Computed values

baddeleyite-type TiO<sub>2</sub>
functional: r²SCAN
bulk elastic modulus: 186 GPa
experimental value: bulk modulus 290 GPa (powder, high-pressure X-ray diffraction)

LaMn<sub>2</sub>Ir<sub>3</sub> [P6/mmm]
functional: r²SCAN
bulk elastic modulus: 169 GPa

NaSb [P21/c]
functional: r2SCAN+rVV10
bulk elastic modulus: 24 GPa

NH<sub>4</sub>FeBr<sub>3</sub> [P1]
functional: r2SCAN+U+rVV10
bulk elastic modulus: 18 GPa

CaMg [Pm-3m]
functional: r²SCAN
bulk elastic modulus: 27 GPa

Hf<sub>2</sub>BBi [P6<sub>3</sub>/mmc]
functional: r2SCAN+rVV10
bulk elastic modulus: 122 GPa

Zr<sub>2</sub>Pt<sub>2</sub>Ge [P4/mbm]
functional: r²SCAN
bulk elastic modulus: 163 GPa

Ge(SO4)2 [C2/c]
functional: r2SCAN+rVV10
bulk elastic modulus: 20 GPa

LaSnGe2 [P4/mmm]
functional: r²SCAN
bulk elastic modulus: 67 GPa

B1 AgCl
functional: vdW-DF2
bulk elastic modulus: 49 GPa
experimental value: bulk modulus 44.1 GPa

CdMnIn4O8 [F-43m]
functional: r2SCAN+U
bulk elastic modulus: 148 GPa

Mg<sub>3</sub>Ni<sub>2</sub>Ga [Fd-3m]
functional: r²SCAN
bulk elastic modulus: 87 GPa